* La3BeVS7 [P63]: r²SCAN fully spin-polarised energy range at the top of the valence band 0.30 eV, absolute difference between majority- and minority-spin CBM energies 0.51 eV
* amorphous Fe46Ni30P24: r²SCAN (remark: a learned potential made the glass) mass density 7.33 g/cc
* KTlNpCl6 [P-31c]: r2SCAN+rVV10 Np spin moment magnitude (with SOC) 2.72 Bohr magnetons, total spin moment (SOC included) 2.87 μB per formula unit
* Zn4IrC3 [P-1, No. 2]: r²SCAN total magnetic moment per atom 0.00 μB/atom
* In2CuAgTe2Se2 [C2, No. 5]: r2SCAN+rVV10 Vzz at the Ag nucleus -1.59 ×10²¹ V/m², electric field gradient asymmetry η at the silver nucleus 1, Vzz at the Cu nucleus -1.27 ×10²¹ V/m², electric field gradient asymmetry η at the copper nucleus 0.35, absolute value of eQV_zz/h at the copper nucleus 6.74 MHz, highest pure quadrupole resonance frequency of copper 3.44 MHz
* VCdCuO4 [Cmcm, No. 63], (111) face, top layer a half-occupied layer of Cd, then O, from the bulk band edges: r²SCAN E_vac − E_VBM 5.03 eV
* monoclinic HfO2 [P21/c], In on Hf's site next to Sr on Hf's site: HSE06 (remark: the host may rearrange around In_Hf–Sr_Hf(-1)) metastable transition level ε(-/2-) measured from the VBM 1.70 eV, metastable transition level ε(-/2-) measured down from the CBM 3.99 eV
* SrKCO3F [P-6m2, No. 187]: B3LYP theoretical energy band gap 6.19 eV [measured: optical gap 6.36 eV (single crystal, UV transmission cut-off wavelength)]
* GaK [Pnma, No. 62]: r²SCAN mean Bader basin volume V_Bader of K 27.4 Å3, mean Bader basin volume V_Bader of Ga 44.4 Å3
* NiFe2 [Pnma, No. 62]: r²SCAN G 41.0 GPa, modulus of elasticity 115 GPa, Poisson's coefficient ν 0.40, ρ 8.22 g/cc, bulk modulus B 184 GPa, universal anisotropic index 19 [measured: NiFe2 (alloy, Fm-3m): bulk modulus 101.6 GPa (298 K, adiabatic)]
* AlGaBaO4 [C2, No. 5]: HSE06 theoretical Eg^dir 5.35 eV, theoretical energy gap including spin-orbit interaction 5.35 eV
* In2Y5Si [Pbam, No. 55]: r²SCAN Drude plasma energy ħΩ_p 1.82 eV, root mean square (RMS) electron velocity on the Fermi surface 2.47 ×10⁵ m/s, product of electrical resistivity ρ and carrier mean free path λ 39.1 ×10⁻¹⁶ Ω m², min. plasma freq. 1.51 eV, plasma frequency along the direction where it is highest 2.03 eV, ρλ product along the best axis 33.9 ×10⁻¹⁶ Ω m²